Computed values

Na2MnGeO4 (space group Pc, no. 7) / r2SCAN+U / incompressibility: 73 GPa
mercury tungsten sulfide HgW4S8 (space group R-3m, no. 166) / r²SCAN / incompressibility: 42 GPa
full-Heusler Ni2TiSn / r²SCAN / incompressibility: 173 GPa
tetragonal CsPb2Br5 (space group I4/mcm) / B3LYP / incompressibility: 9 GPa; vs observed: bulk modulus = 11.5 GPa (tetragonal layered, high-pressure diffraction)